## barium strontium tin sulfide Ba3Sr2SnS6 (No. 5)
PBEsol results
softest optical mode frequency at q = 0 (negative if unstable): 51.84 cm^-1
direction-averaged optical dielectric constant: 5.849
directionally averaged long-wavelength refractive index: 2.418

## gamma-Na2MoO4
r2SCAN results
remark: without LO-TO splitting
highest optical phonon frequency at Γ: 918 cm^-1
measured: Na2MoO4 (cubic spinel, Fd-3m): highest zone-centre phonon = 888 cm⁻¹ (powder, 300 K, Raman spectroscopy)

## Y-Pd-Al compound Y3Pd2Al (No. 123)
r2SCAN results
length of lattice vector a: 3.506 Å
lattice parameter c: 10.85 Å
calculated density: 6.308 g/cc
mean nearest-neighbor separation: 3.038 Å
separation of the closest pair of atoms: 3.007 Å

## Ca-Zn-Al compound Ca2Zn7Al (No. 115)
r2SCAN results
L* (CIELAB colour): 87
redness (a*): -6
b* (CIELAB color): 13
metric chroma C*ab: 14

## hafnium cobalt nickel arsenide Hf4CoNiAs2 (No. 6)
r2SCAN results
remark: metallic, and in good metals electrons carry most of the heat
B/G: 1.71
speed of longitudinal sound waves: 4.83 km s⁻¹
transverse speed of sound: 2.77 km s⁻¹
average sound velocity: 3.08 km s⁻¹
Debye characteristic temperature: 356 K
lower limit of lattice thermal conductivity: 0.87 W m-1 K-1

## ordered PdSn0.25Ge0.75 (No. 6)
r2SCAN results
calculated SOC-corrected band gap: 0.00 eV

## Ba8P3NCl4 (No. 166)
r2SCAN+rVV10 results
splitting of the top two valence bands: 0.00 eV

## β-Y2NCl3
r2SCAN results
vibrational free energy F_vib at T = 50 K: 42 meV/atom
vibrational free energy F_vib at T = 100 K: 39 meV/atom
vibrational free energy F_vib at T = 200 K: 24 meV/atom
vibrational free energy F_vib at T = 298 K: -1 meV/atom
vibrational free energy F_vib at T = 600 K: -118 meV/atom
vibrational free energy F_vib at T = 1000 K: -331 meV/atom

## Sr7Zr(BO3)6 (No. 148), hole carriers
r2SCAN + spin-orbit coupling results
remark: The holes are so heavy that they may hop rather than move in bands, which the calculation assumes
thermopower at 300 K for a doping level of 1e+18 cm⁻³: 763 μV K⁻¹
thermopower at 300 K for a doping level of 1e+19 cm⁻³: 564 μV K⁻¹
thermopower at 300 K for a doping level of 1e+20 cm⁻³: 365 μV K⁻¹
thermopower at 300 K for a doping level of 1e+21 cm⁻³: 162 μV K⁻¹

## Ta-W-Mo compound TaW2Mo5 (No. 139)
r2SCAN results
absorptive part of the interband relative permittivity at 3 eV: 23
absorptive part of the interband relative permittivity at 5 eV: 21

## zinc iridium bromide ZnIrBr6 (No. 143)
PET-OMAD-S (machine-learned potential) results
Voigt–Reuss–Hill shear modulus: 7.86 GPa
Hill Young's modulus EH: 20.75 GPa
highest phonon frequency at q = 0 for the cell used in the calculation: 271.6 cm^-1
Poisson's ratio (Voigt–Reuss–Hill average): 0.319
polycrystalline longitudinal elastic wave velocity vl: 2.223 km s⁻¹
S-wave velocity of the polycrystalline material: 1.146 km s⁻¹

## perovskite KZnF3
r2SCAN results
bulk elastic modulus: 85 GPa
measured: bulk modulus = 79.97 GPa (cubic perovskite, 295 K, adiabatic, from single-crystal elastic constants, ultrasonic pulse)

## Mn-Fe-In compound MnFe2In3 (No. 123)
PET-OMat-S (machine-learned potential) results
remark: not the ground state; without LO-TO splitting
highest optical phonon frequency at Γ: 207 cm^-1

## Ni2CuSn (Pmmn)
r2SCAN results
formation energy per atom: -0.10 eV per atom

## Cd4Zn3S6Se (R3m), -0.5% biaxial strain in the (0001) plane
HSE06 results
softest optical mode frequency at q = 0 (negative if unstable): 25.58 cm^-1

## Nb-Co-Cu compound NbCoCu4 (No. 216)
r2SCAN results
softest optical mode frequency at q = 0 (negative if unstable): 81.00 cm^-1

## La-Zn-Al compound LaZn2Al2 (No. 139)
r2SCAN results
maximum ρλ over the transport axes: 22.7 ×10⁻¹⁶ Ω m²

## Fe-Ir compound Fe5Ir (No. 38)
SevenNet-0 (machine-learned potential) results
remark: doubtful: it relaxed to a cell whose proportions differ from the given one's by over 8%
bulk elastic modulus: 161 GPa

## ordered Na0.5Li0.5KS (No. 5)
PBEsol results
calculated density: 1.900 g/cc
mean nearest-neighbor separation: 2.620 Å
length of lattice vector a: 7.537 Å
lattice parameter b: 6.238 Å
lattice parameter c: 6.454 Å
interaxial angle β in the conventional cell: 97.13 °

## barium chromium niobium oxide Ba2CrNbO6 (No. 194)
r2SCAN+U results
main component Vzz of the EFG tensor at Cr: -0.97 ×10²¹ V/m²
EFG asymmetry parameter η at the Cr site: 0.01
Cr quadrupolar coupling constant CQ (absolute value): 3.50 MHz
highest-frequency Cr NQR line: 1.75 MHz
main component Vzz of the EFG tensor at Nb: 1.52 ×10²¹ V/m²
EFG asymmetry parameter η at the Nb site: 0.01

## rubidium silver telluride RbAgTe (No. 2)
HSE06 results
calculated VBM–CBM gap: 1.99 eV

## Sb4Te3Se3 (Cm)
r2SCAN+rVV10 results
remark: without spin-orbit coupling
calculated VBM–CBM gap: 0.23 eV
measured: Sb2Se1.5Te1.5 (alloy): optical gap = 0.09 eV (optical properties)

## ordered ZnSe0.25S0.75 (No. 160), F on the S site, site 3a: 0 0 0.56
r2SCAN with HSE06 band edges results
(+/-) transition level above the valence band: 2.00 eV
(+/-) transition level below the conduction band: 0.72 eV

## Na3Co(AsO4)(BO3) (No. 11)
r2SCAN+U results
atomic volume: 11.5 A^3/atom

## Cs3Sb2Br9 (No. 164)
r2SCAN+rVV10 results
shortest Sb–Br bond length: 2.67 Å
shortest Cs–Br bond length: 3.90 Å

## lithium niobium boride LiNb2B6 (No. 191)
r2SCAN results
average imaginary part of the interband relative permittivity (800–2500 nm): 24

## Mg5Au6Ge (Cmmm)
r2SCAN results
unscreened plasma frequency: 6.17 eV
RMS Fermi velocity: 9.54 ×10⁵ m/s
electrical resistivity times electron MFP: 13.1 ×10⁻¹⁶ Ω m²
lowest Drude plasma frequency: 5.80 eV
largest principal plasma frequency: 6.61 eV
product of bulk resistivity and mean free path (ρ0λ) along the optimal axis: 11.3 ×10⁻¹⁶ Ω m²

## potassium strontium praseodymium bromide KSrPrBr6 (No. 163)
r2SCAN+rVV10 shifted to the HSE06 gap results
refractive index in the long-wavelength limit: 1.73
electronic dielectric constant: 2.99
n at 589 nm: 1.77
birefringence Δn at long wavelengths: 0.018
birefringence Δn at 589 nm: 0.019
Abbe number Vd: 30

## strontium titanium palladium antimonide SrTiPd2Sb2 (No. 122)
r2SCAN results
bulk elastic modulus: 84 GPa

## FeAl2O4 spinel
rVV10 results
spin magnetic moment μS on the iron atom: 3.15 Bohr magnetons

## TiCrMo2C2N2 (No. 156), superlattice, 1/1 stacking
PET-OMat-S (machine-learned potential) results
bulk elastic modulus: 318 GPa

## Hf-Mo-Mn compound HfMo2Mn (No. 216)
vdW-DF-C09 results
electronic density of states near the Fermi level (within about 0.2 eV): 0.747 states/eV per atom
⟨vF⟩: 4.137 10⁵ m/s